Computed values

triclinic La<sub>3</sub>GdW<sub>6</sub>O<sub>23</sub>S in P1 by r2SCAN (remark: the magnetic order is undecided) → largest atom-resolved magnetic moment 6.88 μB, magnetisation μ<sub>0M</sub> 0.16 T, energy by which FM order is favored over the best competing order 0.0 meV per magnetic atom
cubic GdCu<sub>4</sub>In in F-43m by r2SCAN → largest atom-resolved magnetic moment 7.07 μB, magnetisation μ<sub>0M</sub> 0.00 T, absolute value of the spin polarization at E<sub>F</sub> 0.00 %, energy by which FM order is favored over the best competing order -8 meV per magnetic atom [experiment: ordered moment 6.9 μB (for Gd, 2 K, hot-neutron powder diffraction)]
trigonal MnCoAl in P-3m1 by r2SCAN → largest atom-resolved magnetic moment 3.35 μB, magnetisation μ<sub>0M</sub> 0.32 T, absolute value of the spin polarization at E<sub>F</sub> 83 %, energy by which FM order is favored over the best competing order -34.8 meV per magnetic atom
FeO in Immm by r²SCAN+U (remark: the magnetic order is undecided) → largest atom-resolved magnetic moment 3.45 μB, magnetisation μ<sub>0M</sub> 0.00 T [experiment: FeO (Fm-3m): ordered moment 4.03 μB (for Fe, for the composition Fe₀.₉₉O, at 8 K, by neutron diffraction, on a powder)]
Mn4Ge in C2/m by r2SCAN → largest atom-resolved magnetic moment 3.85 μB, magnetisation μ<sub>0M</sub> 0.00 T, absolute value of the spin polarization at E<sub>F</sub> 0.00 %, energy by which FM order is favored over the best competing order -162 meV per magnetic atom
tetragonal SrMnAsF in P4/nmm by r²SCAN+U → largest atom-resolved magnetic moment 4.23 μB, magnetisation μ<sub>0M</sub> 0.00 T, energy by which FM order is favored over the best competing order -323.6 meV per magnetic atom
Ni7RuO16 in P-3m1 by r²SCAN+U+rVV10 (remark: the magnetic order is undecided) → largest atom-resolved magnetic moment 1.29 μB, magnetisation μ<sub>0M</sub> 0.10 T, absolute value of the spin polarization at E<sub>F</sub> 100 %, energy by which FM order is favored over the best competing order 0.0 meV per magnetic atom
lacunar spinel AlV<sub>4</sub>S<sub>8</sub> in F-43m by r2SCAN → largest atom-resolved magnetic moment 1.15 μB, magnetisation μ<sub>0M</sub> 0.26 T, absolute value of the spin polarization at E<sub>F</sub> 100 %, energy by which FM order is favored over the best competing order 13 meV per magnetic atom